formula & space group & functional & result & experiment \\
\hline
tungsten phosphide (W2P3) & C2/m, no. 12 & r2SCAN meta-GGA & average Bader volume per W atom 13.7 Å³; average Bader volume per P atom 16.8 Å³ & - \\
Al3P2As & P-4m2, no. 115 & GFN1-xTB (tight binding) & elastic tensor component C44 45.63 GPa; Poisson's ratio (Hill) 0.285; empirically estimated Vickers hardness 5.258 GPa; isotropic aggregate VP 6.423 km/s; isotropic aggregate VS 3.520 km/s; Debye temperature derived from elastic moduli 420.5 K & - \\
Ba4O3F2 & C2/m & HSE06 hybrid DFT & ε∞ 2.88; real part of the refractive index 1.70; birefringence 0.096; reflectance R (hν < Eg) 0.067; αel 19.4 Å³ per formula unit & - \\
hexagonal ZnIn2S4 & P-3m1, no. 164 & r2SCAN+rVV10 & atomic volume 23 Å3/atom & volume = 22.63 Å³/atom (diffraction) \\